Calculated properties

[r2SCAN+U] Cs₂Mg₃VF₁₂ (space group No. 12): E(VB) − E(VB−1) in the spin channel of the valence-band maximum = 0.87 eV, energy distance to the opposite-spin VBM = 0.88 eV
[DFT (LDA)] ZrTiTe₄ (space group No. 10), Sn replacing Te (SnTe) (next to 1 Ti and 2 Zr), sublattice concentration 1/16: density of states within about 0.4 eV of the Fermi energy = 0.572 states/eV per atom
[an estimate of Ce³⁺'s light (r2SCAN+U ΔSCF and a learned potential's force constants)] Sr2CaAlO4F (space group Fmmm): predicted Stokes shift ΔS of the Ce³⁺ activator = 0.18 eV, estimated bandwidth of each component of the Ce³⁺ emission doublet at 300 K = 170 meV
[DFT-r2SCAN] BaCu₅Au₇ (space group No. 44): mean interband ε″ (800–2500 nm) = 55
[DFT-r2SCAN] YMg₅Cu₂ (space group No. 71): nearest-neighbour Mg–Cu distance = 2.66 angstrom, nearest-neighbour Y–Cu distance = 3.04 angstrom
[DFT-r2SCAN] Rh₂CuSb (space group No. 225): net spin magnetisation including spin-orbit coupling = 0.22 μB per formula unit
[r2SCAN+rVV10] RaPbSe2 (space group Pmm2): electron effective mass me* along the c direction = 0.25 m0, electron effective mass along a = 0.32 m0, electron effective mass me* along the b direction = 0.92 m0
[DFT-HSE06] barium trisulfide (space group No. 41), -2.4% [010] uniaxial strain: calculated band gap = 2.20 eV; vs lab value: BaS3 (P-421m): band gap 2.51 eV (nanostructure, diffuse reflectance)
[r2SCAN+D4] Al₅P₄As (space group No. 8), neutral Al-site vacancy (VAl) (site 1 of 5), relative to the pure elements, supercell of 50 atoms (remark: doubtful: the run may have ended in a false, metastable or unconverged electronic or spin state): energy of formation = 5.12 eV
[r2SCAN+rVV10] Bi₃Sb₂Te₂ (space group No. 12): mass density = 7.92 g cm⁻³, energy above the lowest-energy combination of other phases = 99 meV atom⁻¹, crystal binding energy relative to isolated atoms = 2.64 eV atom⁻¹, total density of states (TDOS) at EF = 0.46 per eV per atom
[r2SCAN+rVV10 shifted to the HSE06 gap] C₂₅H₂₈O₄ (space group No. 1): photon energy hν at the 1 per micron onset of direct absorption = 4.49 eV, calculated E_onset − Eg = 0.16 eV, photon energy hν at the 10 per micron onset of direct absorption = 4.67 eV, 589 nm absorption coefficient due to k-conserving transitions = 0.00 per μm, η_max of an ideal 0.5 μm thick solar cell (direct transitions only) = 0.0 %
[DFT-r2SCAN] La₃Au₂Ga₉ (space group No. 71): bare plasma frequency ωpl = 3.83 eV, √⟨v_F²⟩ = 5.51 ×10⁵ m/s, ρλ = 20.6 ×10⁻¹⁶ Ω m², smallest principal plasma frequency = 3.29 eV, maximum plasma frequency = 4.12 eV, ρ × λ (best axis) = 17.9 ×10⁻¹⁶ Ω m²